crystal, symmetry, case, theory, result, measured
t-HfO2, -, under 7.5 GPa pressure, GGA-PBEsol, lowest ω_opt(Γ) (< 0 if imaginary) 112.8 cm^-1; mean coefficient of linear thermal expansion at T = 300 K 7.948 ppm/°C; α⊥c(300 K) 7.052 ppm/°C; linear thermal expansion coefficient parallel to the c axis at 300 K 9.739 ppm/°C; average Grüneisen parameter at 300 K 1.956; constant-pressure heat capacity at 300 K 56.40 J/(mol K), "HfO2 (monoclinic, baddeleyite type, P21/c) at ambient pressure: linear thermal expansion coefficient 5.85 10⁻⁶/K; HfO2 (phase not stated) at ambient pressure: linear thermal expansion coefficient 6.45 10⁻⁶/K (293 to 1973 K), linear thermal expansion coefficient 6.3 10⁻⁶/K, heat capacity 60.25 J/(mol K) (298.15 K)"
ScAlTa2O8, P2/m, -, GGA-PBEsol, lowest ω_opt(Γ) (< 0 if imaginary) 48.09 cm^-1; average high-frequency dielectric constant 5.032; mean coefficient of linear thermal expansion at T = 300 K 3.463 ppm/°C; average Grüneisen parameter at 300 K 0.780; constant-pressure heat capacity at 300 K 222.6 J/(mol K); S_298.15 222.0 J/(mol K), -
chalcopyrite BeSiN2, -, -, GGA-PBEsol, lowest ω_opt(Γ) (< 0 if imaginary) 433.4 cm^-1; mean coefficient of linear thermal expansion at T = 300 K 3.088 ppm/°C; average Grüneisen parameter at 300 K 0.835; constant-pressure heat capacity at 300 K 51.44 J/(mol K); S_298.15 29.380 J/(mol K), -
TaAu, Pmmn, -, r²SCAN, lowest ω_opt(Γ) (< 0 if imaginary) 100.2 cm^-1; mean coefficient of linear thermal expansion at T = 300 K 8.292 ppm/°C; average Grüneisen parameter at 300 K 2.238; constant-pressure heat capacity at 300 K 49.98 J/(mol K); S_298.15 82.62 J/(mol K), -
BaCaTe2, R-3m, -, r²SCAN, lowest ω_opt(Γ) (< 0 if imaginary) 83.75 cm^-1; mean coefficient of linear thermal expansion at T = 300 K 14.64 ppm/°C; α⊥c(300 K) 14.99 ppm/°C; linear thermal expansion coefficient parallel to the c axis at 300 K 13.96 ppm/°C; average Grüneisen parameter at 300 K 1.442; constant-pressure heat capacity at 300 K 99.48 J/(mol K), -
GaN, -, -, PET-OMAD-S (machine-learned potential), lowest ω_opt(Γ) (< 0 if imaginary) 132.6 cm^-1; mean coefficient of linear thermal expansion at T = 300 K 4.415 ppm/°C; α⊥c(300 K) 3.828 ppm/°C; linear thermal expansion coefficient parallel to the c axis at 300 K 5.590 ppm/°C; average Grüneisen parameter at 300 K 0.918; constant-pressure heat capacity at 300 K 35.98 J/(mol K), "linear thermal expansion coefficient 5.6 10⁻⁶/K, linear thermal expansion coefficient 5.59 10⁻⁶/K (hexagonal, in the basal plane), linear thermal expansion coefficient 3.17 10⁻⁶/K (along c, 300 K), heat capacity 36 J/(mol K)"
TaNi2, Immm, -, GGA-PBEsol, lowest ω_opt(Γ) (< 0 if imaginary) 176.5 cm^-1; mean coefficient of linear thermal expansion at T = 300 K 8.139 ppm/°C; α⊥c(300 K) 7.738 ppm/°C; linear thermal expansion coefficient parallel to the c axis at 300 K 8.942 ppm/°C; average Grüneisen parameter at 300 K 1.850; constant-pressure heat capacity at 300 K 72.60 J/(mol K), -
CuIn3As2Se2, P-4m2, -, PET-OMAD-S (machine-learned potential), lowest ω_opt(Γ) (< 0 if imaginary) 40.40 cm^-1; mean coefficient of linear thermal expansion at T = 300 K 6.447 ppm/°C; average Grüneisen parameter at 300 K 0.712; constant-pressure heat capacity at 300 K 191.76 J/(mol K); S_298.15 319.44 J/(mol K), -
Rh2CuGe, Fm-3m, -, r²SCAN, lowest ω_opt(Γ) (< 0 if imaginary) 180.2 cm^-1; mean coefficient of linear thermal expansion at T = 300 K 10.57 ppm/°C; average Grüneisen parameter at 300 K 2.384; constant-pressure heat capacity at 300 K 97.16 J/(mol K); S_298.15 130.36 J/(mol K), -
Mo3In, Pm-3n, -, GGA-PBEsol, lowest ω_opt(Γ) (< 0 if imaginary) 96.97 cm^-1; mean coefficient of linear thermal expansion at T = 300 K 6.705 ppm/°C; average Grüneisen parameter at 300 K 1.893; constant-pressure heat capacity at 300 K 95.72 J/(mol K); S_298.15 121.92 J/(mol K), -
PdAg, P-6m2, -, GGA-PBEsol, lowest ω_opt(Γ) (< 0 if imaginary) 80.95 cm^-1; mean coefficient of linear thermal expansion at T = 300 K 12.51 ppm/°C; α⊥c(300 K) 12.42 ppm/°C; linear thermal expansion coefficient parallel to the c axis at 300 K 12.69 ppm/°C; average Grüneisen parameter at 300 K 2.292; constant-pressure heat capacity at 300 K 49.94 J/(mol K), -
MgSnO3, R32, -, GGA-PBEsol, lowest ω_opt(Γ) (< 0 if imaginary) 194.1 cm^-1; mean coefficient of linear thermal expansion at T = 300 K 7.311 ppm/°C; average Grüneisen parameter at 300 K 1.252; constant-pressure heat capacity at 300 K 95.30 J/(mol K); S_298.15 83.35 J/(mol K), -
Sc3GaO, Pm-3m, -, GGA-PBEsol, lowest ω_opt(Γ) (< 0 if imaginary) 149.2 cm^-1; mean coefficient of linear thermal expansion at T = 300 K 10.50 ppm/°C; average Grüneisen parameter at 300 K 1.564; constant-pressure heat capacity at 300 K 112.65 J/(mol K); S_298.15 132.00 J/(mol K), -
LaCN2F, Cmcm, -, PET-OMAD-S (machine-learned potential), lowest ω_opt(Γ) (< 0 if imaginary) 83.58 cm^-1; mean coefficient of linear thermal expansion at T = 300 K 18.10 ppm/°C; average Grüneisen parameter at 300 K 2.056; constant-pressure heat capacity at 300 K 97.00 J/(mol K); S_298.15 115.80 J/(mol K), -
BSi2As, I-42d, -, GGA-PBEsol, lowest ω_opt(Γ) (< 0 if imaginary) 142.9 cm^-1; mean coefficient of linear thermal expansion at T = 300 K 3.628 ppm/°C; average Grüneisen parameter at 300 K 0.632; constant-pressure heat capacity at 300 K 74.96 J/(mol K); S_298.15 72.72 J/(mol K), -
MoNi2, P6/mmm, -, GGA-PBEsol, lowest ω_opt(Γ) (< 0 if imaginary) 100.9 cm^-1; mean coefficient of linear thermal expansion at T = 300 K 8.296 ppm/°C; α⊥c(300 K) 8.786 ppm/°C; linear thermal expansion coefficient parallel to the c axis at 300 K 7.315 ppm/°C; average Grüneisen parameter at 300 K 1.977; constant-pressure heat capacity at 300 K 71.34 J/(mol K), -
YSc4InN6, P-3m1, -, GGA-PBEsol, lowest ω_opt(Γ) (< 0 if imaginary) 81.39 cm^-1; mean coefficient of linear thermal expansion at T = 300 K 8.950 ppm/°C; average Grüneisen parameter at 300 K 1.931; constant-pressure heat capacity at 300 K 241.4 J/(mol K); S_298.15 228.2 J/(mol K), -
CdSnPAs, I212121, -, PET-OMAD-S (machine-learned potential), lowest ω_opt(Γ) (< 0 if imaginary) 50.60 cm^-1; mean coefficient of linear thermal expansion at T = 300 K 4.085 ppm/°C; average Grüneisen parameter at 300 K 0.484; constant-pressure heat capacity at 300 K 93.28 J/(mol K); S_298.15 145.92 J/(mol K), -
Ta2WMo, F-43m, -, PET-OMAD-S (machine-learned potential), lowest ω_opt(Γ) (< 0 if imaginary) 148.1 cm^-1; mean coefficient of linear thermal expansion at T = 300 K 6.047 ppm/°C; average Grüneisen parameter at 300 K 1.721; constant-pressure heat capacity at 300 K 95.96 J/(mol K); S_298.15 137.76 J/(mol K), -
B3P2Bi, P3m1, -, GGA-PBEsol, lowest ω_opt(Γ) (< 0 if imaginary) 49.79 cm^-1; mean coefficient of linear thermal expansion at T = 300 K 3.466 ppm/°C; average Grüneisen parameter at 300 K 0.664; constant-pressure heat capacity at 300 K 103.20 J/(mol K); S_298.15 103.92 J/(mol K), -
La4O, Pm-3m, -, r²SCAN, lowest ω_opt(Γ) (< 0 if imaginary) 69.36 cm^-1; mean coefficient of linear thermal expansion at T = 300 K 13.10 ppm/°C; average Grüneisen parameter at 300 K 1.267; constant-pressure heat capacity at 300 K 126.25 J/(mol K); S_298.15 235.55 J/(mol K), -
MgScCu2, P63/mmc, -, PET-OMAD-S (machine-learned potential), lowest ω_opt(Γ) (< 0 if imaginary) 98.70 cm^-1; mean coefficient of linear thermal expansion at T = 300 K 15.61 ppm/°C; average Grüneisen parameter at 300 K 1.647; constant-pressure heat capacity at 300 K 95.64 J/(mol K); S_298.15 129.88 J/(mol K), -
GaAl2Sb3, Imm2, -, PET-OMAD-S (machine-learned potential), lowest ω_opt(Γ) (< 0 if imaginary) 59.55 cm^-1; mean coefficient of linear thermal expansion at T = 300 K 4.513 ppm/°C; average Grüneisen parameter at 300 K 0.503; constant-pressure heat capacity at 300 K 138.96 J/(mol K); S_298.15 209.22 J/(mol K), -
MgSe2, Pnnm, -, GGA-PBEsol, lowest ω_opt(Γ) (< 0 if imaginary) 42.36 cm^-1; mean coefficient of linear thermal expansion at T = 300 K 9.691 ppm/°C; average Grüneisen parameter at 300 K 0.888; constant-pressure heat capacity at 300 K 70.77 J/(mol K); S_298.15 105.21 J/(mol K), -
full-Heusler MgPd2Sb, -, -, PET-OMAD-S (machine-learned potential), lowest ω_opt(Γ) (< 0 if imaginary) 77.29 cm^-1; mean coefficient of linear thermal expansion at T = 300 K 20.31 ppm/°C; average Grüneisen parameter at 300 K 2.951; constant-pressure heat capacity at 300 K 101.08 J/(mol K); S_298.15 168.64 J/(mol K), -
Ag2Se, P212121, -, r²SCAN, lowest ω_opt(Γ) (< 0 if imaginary) 28.51 cm^-1; mean coefficient of linear thermal expansion at T = 300 K 17.36 ppm/°C; average Grüneisen parameter at 300 K 1.642; constant-pressure heat capacity at 300 K 75.21 J/(mol K); S_298.15 148.41 J/(mol K), "linear thermal expansion coefficient 31.8 10⁻⁶/K (orthorhombic, 295 to 373 K, average over axes, X-ray diffraction), heat capacity 81.76 J/(mol K) (298 K), standard entropy 150 J/(mol K) (298.15 K, EMF of solid-state galvanic cells)"
In4As3Bi, P-43m, -, GGA-PBEsol, lowest ω_opt(Γ) (< 0 if imaginary) 35.94 cm^-1; mean coefficient of linear thermal expansion at T = 300 K 5.264 ppm/°C; average Grüneisen parameter at 300 K 0.593; constant-pressure heat capacity at 300 K 192.56 J/(mol K); S_298.15 338.88 J/(mol K), -
HfSi2GeO8, Cmmm, -, GGA-PBEsol, lowest ω_opt(Γ) (< 0 if imaginary) 82.89 cm^-1; average high-frequency dielectric constant 4.171; mean coefficient of linear thermal expansion at T = 300 K 4.201 ppm/°C; average Grüneisen parameter at 300 K 1.067; constant-pressure heat capacity at 300 K 203.3 J/(mol K); S_298.15 165.2 J/(mol K), -
VMo3, Fm-3m, -, r²SCAN, lowest ω_opt(Γ) (< 0 if imaginary) 223.5 cm^-1; mean coefficient of linear thermal expansion at T = 300 K 5.109 ppm/°C; average Grüneisen parameter at 300 K 1.545; constant-pressure heat capacity at 300 K 93.16 J/(mol K); S_298.15 105.80 J/(mol K), -
half-Heusler NbIrSn, -, -, PET-OMAD-S (machine-learned potential), lowest ω_opt(Γ) (< 0 if imaginary) 190.1 cm^-1; mean coefficient of linear thermal expansion at T = 300 K 7.157 ppm/°C; average Grüneisen parameter at 300 K 1.939; constant-pressure heat capacity at 300 K 71.73 J/(mol K); S_298.15 101.61 J/(mol K), -
wolframite InTaO4, -, -, r²SCAN, lowest ω_opt(Γ) (< 0 if imaginary) 108.8 cm^-1; mean coefficient of linear thermal expansion at T = 300 K 3.849 ppm/°C; average Grüneisen parameter at 300 K 0.850; constant-pressure heat capacity at 300 K 113.52 J/(mol K); S_298.15 114.54 J/(mol K), -
TaW2Mo, F-43m, -, GGA-PBEsol, lowest ω_opt(Γ) (< 0 if imaginary) 172.1 cm^-1; mean coefficient of linear thermal expansion at T = 300 K 4.614 ppm/°C; average Grüneisen parameter at 300 K 1.608; constant-pressure heat capacity at 300 K 95.76 J/(mol K); S_298.15 126.32 J/(mol K), -